1. cubic Mg(NO3)2 (magnesium nitrate) (space group Pa-3, #205): DFT (r2SCAN) isochoric heat capacity (50 K) 27.9 J/(mol K), isochoric heat capacity (100 K) 70.2 J/(mol K), isochoric heat capacity (200 K) 110.7 J/(mol K), isochoric heat capacity (298 K) 135.9 J/(mol K), isochoric heat capacity (600 K) 181.8 J/(mol K), isochoric heat capacity (1000 K) 205.2 J/(mol K) [experiment: heat capacity = 33.92 cal/(mol K) (298 K)]
2. orthorhombic KInF4 (potassium tetrafluoroindate) (space group Pnma, #62): DFT (r2SCAN) isochoric heat capacity (50 K) 38.4 J/(mol K), isochoric heat capacity (100 K) 79.8 J/(mol K), isochoric heat capacity (200 K) 117.0 J/(mol K), isochoric heat capacity (298 K) 132.0 J/(mol K), isochoric heat capacity (600 K) 144.6 J/(mol K), isochoric heat capacity (1000 K) 147.6 J/(mol K)
3. GeSb2Te4 (space group Pbam): r2SCAN+rVV10 isochoric heat capacity (50 K) 99.4 J/(mol K), isochoric heat capacity (100 K) 146.3 J/(mol K), isochoric heat capacity (200 K) 166.6 J/(mol K), isochoric heat capacity (298 K) 170.8 J/(mol K), isochoric heat capacity (600 K) 173.6 J/(mol K), isochoric heat capacity (1000 K) 174.3 J/(mol K)
4. β-boron suboxide (B6O): DFT (r2SCAN) isochoric heat capacity (50 K) 0.7 J/(mol K), isochoric heat capacity (100 K) 6.3 J/(mol K), isochoric heat capacity (200 K) 35.7 J/(mol K), isochoric heat capacity (298 K) 70.7 J/(mol K), isochoric heat capacity (600 K) 133.0 J/(mol K), isochoric heat capacity (1000 K) 157.5 J/(mol K) [experiment: B0.857143O0.142857 (alloy, R-3m): heat capacity = 10.24 J/(mol K) (298.15 K, calorimetric data of Tsagareishvili et al.)]
5. monoclinic In4Se3S2 (space group C2/m, #12): r2SCAN+rVV10 isochoric heat capacity (50 K) 92.7 J/(mol K), isochoric heat capacity (100 K) 164.7 J/(mol K), isochoric heat capacity (200 K) 206.1 J/(mol K), isochoric heat capacity (298 K) 216.0 J/(mol K), isochoric heat capacity (600 K) 222.3 J/(mol K), isochoric heat capacity (1000 K) 224.1 J/(mol K)
6. Sr2LaRuO6 (space group P21/c): DFT (r2SCAN) isochoric heat capacity (50 K) 45 J/(mol K), isochoric heat capacity (100 K) 104 J/(mol K), isochoric heat capacity (200 K) 175 J/(mol K), isochoric heat capacity (298 K) 207 J/(mol K), isochoric heat capacity (600 K) 237 J/(mol K), isochoric heat capacity (1000 K) 245 J/(mol K)
7. HgZnTe2 (space group Cm): r2SCAN+rVV10 isochoric heat capacity (50 K) 51.6 J/(mol K), isochoric heat capacity (100 K) 80.0 J/(mol K), isochoric heat capacity (200 K) 94.0 J/(mol K), isochoric heat capacity (298 K) 97.2 J/(mol K), isochoric heat capacity (600 K) 99.2 J/(mol K), isochoric heat capacity (1000 K) 99.6 J/(mol K)
8. HoCr2Si2 (space group I4/mmm): DFT (r2SCAN) isochoric heat capacity (50 K) 22.5 J/(mol K), isochoric heat capacity (100 K) 59.5 J/(mol K), isochoric heat capacity (200 K) 97.5 J/(mol K), isochoric heat capacity (298 K) 110.5 J/(mol K), isochoric heat capacity (600 K) 121.0 J/(mol K), isochoric heat capacity (1000 K) 123.5 J/(mol K)
9. tungsten aluminum boride MAB phase (WAlB): DFT (r2SCAN) isochoric heat capacity (50 K) 6.9 J/(mol K), isochoric heat capacity (100 K) 22.8 J/(mol K), isochoric heat capacity (200 K) 45.3 J/(mol K), isochoric heat capacity (298 K) 57.3 J/(mol K), isochoric heat capacity (600 K) 69.6 J/(mol K), isochoric heat capacity (1000 K) 72.9 J/(mol K)
10. cubic ordered Rb0.875Na0.125Si (space group Pa-3, #205): DFT (r2SCAN) isochoric heat capacity (50 K) 23.4 J/(mol K), isochoric heat capacity (100 K) 34.2 J/(mol K), isochoric heat capacity (200 K) 43.2 J/(mol K), isochoric heat capacity (298 K) 46.4 J/(mol K), isochoric heat capacity (600 K) 49.0 J/(mol K), isochoric heat capacity (1000 K) 49.6 J/(mol K)
11. rhombohedral PtMn3S8 (space group R-3m, #166): r2SCAN+rVV10 isochoric heat capacity (50 K) 44 J/(mol K), isochoric heat capacity (100 K) 126 J/(mol K), isochoric heat capacity (200 K) 228 J/(mol K), isochoric heat capacity (298 K) 263 J/(mol K), isochoric heat capacity (600 K) 289 J/(mol K), isochoric heat capacity (1000 K) 295 J/(mol K)
12. trigonal PtCoF6 (space group P-31c, #163): r2SCAN+U isochoric heat capacity (50 K) 29.6 J/(mol K), isochoric heat capacity (100 K) 76.0 J/(mol K), isochoric heat capacity (200 K) 134.4 J/(mol K), isochoric heat capacity (298 K) 162.4 J/(mol K), isochoric heat capacity (600 K) 188.8 J/(mol K), isochoric heat capacity (1000 K) 195.2 J/(mol K)